Computed values

## Ta3Nb2CN4 (space group P3m1)
rVV10 results
cell volume per atom: 11.3 Å³/atom

## CdY4Se7 (space group Cm)
PET-OMat-S (machine-learned potential) results
cell volume per atom: 25.9 Å³/atom

## β-Mg2SiO4
DFT-PBEsol results
cell volume per atom: 9.6 Å³/atom
measured: volume 9.61 Å³/atom (diffraction)

## AgAu5Ga2 (space group I4/mmm)
PET-MAD-S 1.6 (machine-learned potential) results
remark: doubtful: it relaxed to a cell whose proportions differ from the given one's by over 8%
cell volume per atom: 17.5 Å³/atom